{"formula": "RuAgCu2", "sg": "P4/mmm", "xc": "GGA-PBEsol", "mean density of states in a window of roughly ±0.2 eV centred on EF [states/eV per atom]": 0.612, "free-carrier plasma energy averaged over all directions [eV]": 5.534, "in-plane Drude plasma frequency [eV]": 4.740, "free-carrier plasma energy in the c direction [eV]": 6.851, "direction-averaged ρλ [10⁻¹⁶ Ω m²]": 9.802, "(ρλ)_ab [10⁻¹⁶ Ω m²]": 13.95}
{"formula": "ordered Ti0.25Zr0.75N", "sg": "P4/mmm, No. 123", "case": "cell parameters taken from HfZr3N4", "xc": "GGA-PBE", "mean density of states in a window of roughly ±0.2 eV centred on EF [states/eV per atom]": 0.399}
{"formula": "TiTe2", "case": "sheet, two layers, turned 180°, Te over a deeper Te", "xc": "PBE+D3(BJ)", "mean density of states in a window of roughly ±0.2 eV centred on EF [states/eV per atom]": 0.490, "bilayer binding energy [J/m2]": 0.549}
{"formula": "Cd2SnSSe2", "sg": "I4mm, No. 107", "xc": "r2SCAN meta-GGA", "remark": "doubtful", "mean density of states in a window of roughly ±0.2 eV centred on EF [states/eV per atom]": 0.119}
{"formula": "Pt", "sg": "Fm-3m", "case": "+1.5% biaxial strain in the (001) plane", "measured": "unstrained Pt (Fm-3m): plasma energy = 5.15 eV (Drude fit by eye to infrared optical constants); unstrained Pt (fcc, Fm-3m): plasma energy = 5.15 eV (optical)", "xc": "GGA-PBEsol", "mean density of states in a window of roughly ±0.2 eV centred on EF [states/eV per atom]": 1.789, "Fermi velocity averaged over the Fermi surface [10⁵ m/s]": 4.238, "free-carrier plasma energy averaged over all directions [eV]": 8.826, "in-plane Drude plasma frequency [eV]": 8.810, "free-carrier plasma energy in the c direction [eV]": 8.857, "direction-averaged ρλ [10⁻¹⁶ Ω m²]": 3.507}
{"formula": "Zr2MoC", "sg": "P6_3/mmc, No. 194", "xc": "GGA-PBE", "mean density of states in a window of roughly ±0.2 eV centred on EF [states/eV per atom]": 0.976}
{"formula": "C15 CaPd2", "sg": "Fd-3m", "xc": "vdW-DF-C09", "mean density of states in a window of roughly ±0.2 eV centred on EF [states/eV per atom]": 0.535}
{"formula": "Ge2SiC", "sg": "P-4m2, No. 115", "xc": "DFT-LDA", "mean density of states in a window of roughly ±0.2 eV centred on EF [states/eV per atom]": 0.061}